Computed values

compound & space group & case & theory & remark & result & observed \\
\hline
YMnIn & #63 & - & DFT (r2SCAN) & - & magnetization M 0.00 μB/atom & - \\
MgAgAs-type LuAuSn & - & - & r2SCAN+rVV10 & - & D_calc 11.48 g/cm³; E_hull (compound itself excluded from the hull) -151 meV/atom; cohesive energy 4.85 eV atom⁻¹ & - \\
KAlGe & #187 & temperature: 300, grain: 50 & DFT (r2SCAN) & - & largest principal value of the r2SCAN BTE lattice thermal conductivity tensor at room temperature 7.55 W/m·K; isotopically pure average lattice thermal conductivity at room temperature (r2SCAN, BTE) 5.83 W/m·K; four-phonon scattering fraction for heat-carrying modes at room temperature from the Boltzmann transport equation with r2SCAN 18 %; phonon mean free path at which the normalized cumulative κ_L reaches 0.5 (BTE with r2SCAN, T = 300 K) 24.2 nm; fraction of bulk lattice thermal conductivity retained at a grain size of 50 nm at room temperature (r2SCAN) 57 % & - \\
sodium nitrate & #160 & on the lattice of AgNO3 & DFT (PBEsol) & - & theoretical electronic band gap 2.54 eV & - \\
MgPd2Sn & #63 & - & r2SCAN, from the optical spectrum & - & conduction-electron plasma energy 5.38 eV & - \\
SnS2Cl2 & P21/c & - & HSE06+D3 & - & ΔH_f -0.65 eV atom⁻¹ & - \\
B1 lithium fluoride & - & at 10 GPa & PET-OMAD-S (machine-learned potential) & without LO-TO splitting & top zone-centre optical mode 371 cm^-1 & LiF (Fm-3m) at ambient pressure: highest zone-centre phonon = 305.2 cm⁻¹ \\
rock-salt rubidium bromide & - & - & DFT (PBE) & - & modulus of rigidity (Hill average) 6.32 GPa; VRH-averaged elastic modulus E 16.11 GPa; elastic constant C11 27.06 GPa; elastic constant C12 4.28 GPa; elastic constant C44 4.17 GPa; Poisson's ratio (Hill) 0.274 & shear modulus = 6.5 GPa (298 K, Hill average of single-crystal elastic constants, ultrasonic), Young's modulus = 17 GPa (polycrystal, 298 K), C11 = 31.6 GPa (295 K), C12 = 4.74 GPa (NaCl structure, single crystal, 4.2 K, adiabatic), C44 = 3.8 GPa (NaCl type, single crystal, 298 K), Poisson's ratio = 0.296 (298 K, adiabatic, Hill average of single-crystal elastic constants, ultrasonic) \\
SnIrO4 & #109 & - & DFT (r2SCAN) & the magnetic order is undecided & largest atom-resolved magnetic moment 0.46 μB; saturation magnetisation μ_0M_s 0.17 T; magnitude of the spin polarization at the Fermi level 59 %; E(lowest non-FM order) − E(FM) 2.4 meV per magnetic atom & - \\
WZ-GaN layer (thickness d = 20 µm, doping N = 4 × 10¹⁵ cm⁻³) & - & - & Band-to-band tunnelling model with HSE06 gap and PBE momentum matrix elements & an upper limit & log10 of the tunneling current density at breakdown -20 A/cm² & - \\
L21 HfAu2In & - & - & DFT (PBEsol) & - & cell volume per atom 18.7 Å³ per atom & volume = 17.28 Å³/atom (diffraction) \\
WNb3 & #123 & - & DFT (r2SCAN) & - & lowest optical phonon frequency at Γ (imaginary shown as negative) 107.6 cm^-1 & - \\
Ba2PtTiO6 & #225 & - & hybrid DFT (HSE06) & - & theoretical E_g (direct) 2.54 eV; D_calc 8.03 g/cm³ & - \\
RuP4H4 & #20 & start: r²SCAN & GW (G₀W₀@r2SCAN) & - & theoretical electronic band gap 2.47 eV & - \\
Pb2AlSbO6 & #225 & - & r2SCAN+rVV10 & - & D_calc 9.19 g/cm³; E_hull (compound itself excluded from the hull) 60 meV/atom; cohesive energy 4.90 eV atom⁻¹ & - \\
K4Fe3RuO8 & #81 & - & DFT (r2SCAN) & - & theoretical E_g (direct) 1.70 eV & - \\
BeCN2 & #160 & - & DFT (r2SCAN) & - & D_calc 2.26 g/cm³; E_hull (compound itself excluded from the hull) 120 meV/atom; cohesive energy 5.72 eV atom⁻¹ & - \\
RbIrTcF6 & #216 & - & DFT (r2SCAN) & - & cell volume per atom 17.2 Å³ per atom & - \\
spinel manganese dioxide & - & - & DFT (r2SCAN) & - & magnetization M 0.00 μB/atom & - \\
TiMo & #221 & - & MACE-MPA-0 (machine-learned potential) & - & ΔH_f -0.04 eV atom⁻¹ & - \\
Ni2Bi6I3 & #44 & - & r2SCAN+rVV10 & - & cell volume per atom 34.7 Å³ per atom & - \\
dolomite (CaMgC2O6) & - & at 3 GPa & SCAN & - & theoretical lowest direct bandgap 6.202 eV & - \\
SrLaSb & I4/mmm & - & r2SCAN+rVV10 & - & cell volume per atom 34.3 Å³ per atom & - \\
NiCuAl & #107 & - & RPBE & - & average DOS within approximately ±0.2 eV of the Fermi level 0.462 states/eV per atom; mean magnitude of the group velocity on the Fermi surface 6.454 10⁵ m/s & - \\
BaGa4B5 & #123 & - & DFT (r2SCAN) & - & solar-weighted absorptance of a planar surface 19 %; localized surface plasmon resonance quality factor −ε_1/ε_2 at 800 nm 1.77; R at 800 nm 87 %; visible light transmittance of a film 10 nm thick 25 %; polarization contrast in reflectance at 800 nm 1 points; intermediate principal plasma energy normalized to the largest 1 & - \\
NaLi2As & Fm-3m & - & DFT (LDA) & - & harmonic average of the effective mass of holes over crystal directions 0.273 mₑ; modulus of rigidity (Hill average) 30.05 GPa; VRH-averaged elastic modulus E 72.00 GPa; elastic constant C11 69.83 GPa; elastic constant C12 24.67 GPa & - \\
β-cadmium indium selenide & #82 & - & r2SCAN+rVV10 & - & ΔH_f -0.71 eV atom⁻¹ & - \\
ordered Ga0.5In0.5N & #160 & - & DFT (PBEsol) & - & lowest optical phonon frequency at Γ (imaginary shown as negative) 102.9 cm^-1; mean phonon thermal conductivity κ_ph at a temperature of 300 K 72.04 W/m·K; basal-plane (⊥ c) lattice thermal conductivity at room temperature 77.90 W/m·K; c-axis κ_lat at room temperature 60.32 W/m·K; lattice thermal conductivity (κ_xx + κ_yy + κ_zz)/3 at room temperature with one isotope per element 75.59 W/m·K & - \\
Pt2Al3 & P-3m1 & -3% biaxial strain in the (0001) plane & MACE-MPA-0 (machine-learned potential) & - & cell volume per atom 15.7 Å³ per atom & - \\
TlSn2F5 & #143 & - & DFT (r2SCAN) & - & ΔH_f -2.30 eV atom⁻¹ & - \\
CaPd & #221 & on the lattice of CaCd & PET-MAD-S 1.6 (machine-learned potential) & - & B_0 17 GPa & - \\
MoSiC2 & P-4m2 & - & DFT (r2SCAN) & - & cell volume per atom 11.7 Å³ per atom & - \\